When unstrained SrFeO3 (cubic perovskite, Pm-3m) is measured, the ordered moment is 2.96 μB (single crystal, for Fe, 2 K, single-crystal neutron diffraction). r2SCAN meta-GGA predicts that cubic perovskite strontium ferrate(IV) (Pm-3m) (under biaxial strain of -1% in the (111) plane) has an electronic DOS in a window of about ±0.2 eV centered on the Fermi energy of 0.174 states/eV per atom, a spin polarization ratio near the Fermi energy of 6.75 %, a largest single-site spin moment (m_max) of 3.303 Bohr magnetons, an E_strain of 2.797 meV/atom and an average in-plane stress (σ_xx + σ_yy)/2 (tensile > 0) of -3.540 GPa.
r2SCAN meta-GGA predicts that tetragonal Lu3PdNi2 (P4/mmm) (under biaxial strain of -1% in the (100) plane) has an electronic DOS in a window of about ±0.2 eV centered on the Fermi energy of 0.563 states/eV per atom, an E_strain of 1.794 meV/atom and an average in-plane stress (σ_xx + σ_yy)/2 (tensile > 0) of -1.714 GPa.
DFT-LDA gives a film with its surfaces parallel to the (110) planes of YPd2Sn (approximately 7 Å thick, with Rh on the outermost Pd sites) an electronic DOS in a window of about ±0.2 eV centered on the Fermi energy of 0.768 states/eV per atom.
WC gives tetragonal Sc2ZrZn (P4/mmm) (remark: doubtful: the average over energy may be far from the value at the Fermi level itself, and can even change the other way) an electronic DOS in a window of about ±0.2 eV centered on the Fermi energy of 1.012 states/eV per atom.